First-principles data

- Ag2CdHfS2Te2 in Fmm2: DFT-r2SCAN formation enthalpy -0.64 eV/atom
- cubic perovskite KZnF3: revPBE formation enthalpy -2.44 eV/atom
- BaAg2SiSe2Te2 in C2: r2SCAN+D3(BJ)-ATM formation enthalpy -0.77 eV/atom
- C10H14CoN8O2 in P-1: r2SCAN+rVV10 formation enthalpy -0.13 eV/atom
- Zr2TiSe6 in P-31m: DFT-r2SCAN (remark: doubtful: it includes the strain energy of another functional's geometry) formation enthalpy -1.47 eV/atom
- Ba4P2ClBr in P2/m: PET-OMAD-S+D3(BJ) (machine-learned potential) formation enthalpy -1.70 eV/atom
- RuCu2Zn8 in C2/m: DFT-r2SCAN formation enthalpy -0.09 eV/atom
- SrMgRh2N2 in P4/mmm: WC formation enthalpy -0.49 eV/atom
- As2Te0.333Se2.667 in C2/m, statistically disordered mixed crystal: r2SCAN+rVV10 formation enthalpy -0.11 eV/atom
- KPuSn2F8 in P-1: DFT-r2SCAN formation enthalpy -3.06 eV/atom
- V2MoCu in P4/mmm: MACE-MPA-0 (machine-learned potential) formation enthalpy 0.06 eV/atom
- K3YH6 in P21/c: DFT-r2SCAN formation enthalpy -0.36 eV/atom
- Ba3Si5 in P-62m: DFT-HSE06 formation enthalpy -0.40 eV/atom
- C26H26F2O2Ti in C2: r2SCAN+rVV10 formation enthalpy -0.25 eV/atom
- RbBaHgAs in F-43m: r2SCAN+rVV10 formation enthalpy -0.74 eV/atom
- Mg2Al2O5 in P-1: DFT-r2SCAN formation enthalpy -3.14 eV/atom
- Pd2GeO6 in C2/m: DFT-r2SCAN (remark: doubtful: it includes the strain energy of another functional's geometry) formation enthalpy -0.89 eV/atom
- MgCdZn2S4 in I-42m: r2SCAN+rVV10 formation enthalpy -1.08 eV/atom
- Tl6SI4 in P4/mnc: r2SCAN+rVV10, corrected for spin-orbit coupling formation enthalpy -0.57 eV/atom; vs expt.: formation enthalpy = -595 kJ/mol (at 298 K, by electromotive force measurements)
- MgIr5Ag2 in P2/m: DFT-r2SCAN formation enthalpy 0.02 eV/atom
- Ca3La5Se8 in R-3m: r2SCAN+rVV10 formation enthalpy -2.25 eV/atom
- Mg2ZrTiPt4Bi4 in I-4: DFT-PBEsol formation enthalpy -0.62 eV/atom
- Mg2HgZn2Se5 in I-4m2: DFT-HSE06 formation enthalpy -0.97 eV/atom
- Sc3HfC2 in P-3m1: DFT-r2SCAN formation enthalpy -0.63 eV/atom